rhombohedral ordered In₀.₅Ga₀.₅S₀.₂₅Te₀.₇₅ [R3m]; SevenNet-l3i5 (machine-learned potential); volume: 26.8 Å³/atom
monoclinic Ta₂WS₆ [Cm]; r2SCAN; volume: 19.9 Å³/atom
CaVSb2 [R3m]; MACE-MPA-0 (machine-learned potential) (remark: doubtful: it relaxed to a cell whose proportions differ from the given one's by over 8%); volume: 26.3 Å³/atom
orthorhombic Ti₂NbSn [Cmcm]; MACE-MPA-0 (machine-learned potential); volume: 18.0 Å³/atom
La4InSnGe4 [P4/m]; optPBE-vdW; volume: 27.0 Å³/atom
rhombohedral CaMg₃Bi₃ [R3̄]; r2SCAN+rVV10; volume: 31.1 Å³/atom
rhombohedral VSe (vanadium monoselenide) [R3̄m]; r2SCAN+rVV10; volume: 18.6 Å³/atom; vs experiment: VSe (P63/mmc): volume = 16.59 Å³/atom (diffraction)
orthorhombic Sr₂CeZnS₅ [Cmc2₁]; r2SCAN; volume: 24.2 Å³/atom